Calculated properties

Calculations on LaY3Mn4Si4 in P4mm, No. 99 with r2SCAN yield a largest spin moment within a sphere of 3.61 μB and a best other order less best altermagnet of -0.7 meV per magnetic atom.
Calculations on Ag2CoMnCl6 in R3 with r²SCAN+U yield a volume of 21.6 Å³ per atom.
With r²SCAN+U, we obtain for Ba4NiO6 in R-3c, No. 167 a rms displacement at 298 K (Ba, c) of 0.089 Å, a rms displacement at 298 K (Ba, perpendicular to c) of 0.090 Å, a rms displacement at 298 K (Ni, c) of 0.065 Å, a rms displacement at 298 K (Ni, perpendicular to c) of 0.068 Å, a rms displacement at 298 K (O, c) of 0.091 Å and a rms displacement at 298 K (O, perpendicular to c) of 0.092 Å.
With r2SCAN, we obtain for CaHfV2O8 in I-4m2, No. 119 a gap slope with pressure of 5.2 meV/GPa, a calculated gap slope with log volume of -0.78 eV, a calculated least direct gap slope with log volume of -0.77 eV and a hydrostatic bulk modulus of 150 GPa.
With HSE06 with spin–orbit coupling, we obtain for electron transport in Mg4HgS5 in R3m, No. 160 a Seebeck coefficient at 900 K (doping 1e+18 per cm³) of -478 μV/K, a Seebeck coefficient at 900 K (doping 1e+19 per cm³) of -282 μV/K and a Seebeck coefficient at 900 K (doping 1e+20 per cm³) of -105 μV/K.
Calculations on RbRhF6 in R-3, No. 148 with r²SCAN shifted to the HSE06 gap yield a refractive index at long wavelengths of 1.76, an electronic permittivity of 3.12, a refractive index at 589 nm of 2.61, a birefringence at long wavelengths of 0.084, a birefringence at 589 nm of 1.869 and an onset of direct absorption at 1 per μm of 2.09 eV.
With r²SCAN+rVV10, we obtain for InAlSeS2 in Cmc21 (at 300 K) a lattice thermal conductivity (a) of 6.8 W/(m K), a lattice thermal conductivity (b) of 1.1 W/(m K) and a lattice thermal conductivity (c) of 6.1 W/(m K).
With vdW-DF-cx, we obtain for alpha-quartz GeO2 in P3121 a lattice constant a of 4.951 Å and a lattice constant c of 5.694 Å. As measured, it has a = 4.987, c = 5.652 Å (alpha-quartz type, 300 K, diffraction).
Calculations on In5S4 in Pa-3, No. 205 with r²SCAN with spin–orbit coupling yield a valence spin splitting of 0.00 meV, a valence spin splitting coefficient α of 0.00 eV Å, a conduction spin splitting of 0.00 meV and a conduction spin splitting coefficient α of 0.00 eV Å.
Calculations on K2TaCl6 in I4/mmm, No. 139 with r²SCAN+rVV10 yield an electron mass (in the ab plane) of 2.0 m_e and an electron mass (along c) of 1.2 m_e.
With r2SCAN, we obtain for Ca3YSn12 in P4/mmm, No. 123 a bulk modulus of 52 GPa.
With r2SCAN, we obtain for spinel CoFe2O4 (at p = 3 GPa) a volume of 10.6 Å³ per atom.